Experiment gives CsTaN2 (Fd-3m) a band gap of 2.2 eV (powder, diffuse reflectance). According to hybrid DFT (HSE06), filled beta-cristobalite-type CsTaN2 (Fd-3m) has a calculated electronic band gap of 3.1 eV.
According to DFT (PBEsol), the (100) surface of Pb3SeTe2 (Pmmn) (6.7 Å film) has a calculated electronic band gap of 0.0 eV.
According to hybrid DFT (HSE06), rhombohedral tricalcium silicate (+1% strain along [0001], no Poisson relaxation) has a calculated electronic band gap of 4.8 eV.
According to r2SCANh, IrGa6In7Ag14O28 (#147) has a calculated electronic band gap of 1.1 eV.
According to hybrid DFT (HSE06), CoLa2CaO6 (#2) has a calculated electronic band gap of 3.0 eV.
At the hybrid DFT (HSE06) level, a (010) slab of NiPt6Mn2 (#69) (film thickness 11.3 Å) (remark: not the ground state) shows a calculated electronic band gap of 0.0 eV.
According to DD-RSH-CAM+SOC, CaLi2Na2P2 (#166) has a calculated electronic band gap of 2.1 eV.
According to DFT (r2SCAN), GaPt4Sc2Si3 (#115) has a calculated electronic band gap of 0.0 eV.
At the rMS-RPBEl level, the (100) surface of TaPd3 (Pmmn) (11.3 Å film) shows a calculated electronic band gap of 0.0 eV.
According to r2SCAN+rVV10, ScCdRbSe3 (#11) has a calculated electronic band gap of 2.0 eV.
At the rSCAN level, SnFe2Ba3O9 (#164) shows a calculated electronic band gap of 0.0 eV.
According to hybrid DFT (HSE06), MgFr3H5 (#140) has a calculated electronic band gap of 3.1 eV.
According to GW (G0W0 from r2SCAN), RuRb4O4 (#12) has a calculated electronic band gap of 2.3 eV.
According to hybrid DFT (HSE06), TaV3Au8 (Immm) has a calculated electronic band gap of 0.0 eV.
According to hybrid DFT (HSE06), Be3MnS4 (I-42m) has a calculated electronic band gap of 3.5 eV.
According to GW (G0W0 from HSE06), carbon diselenide (#205) has a calculated electronic band gap of 4.6 eV.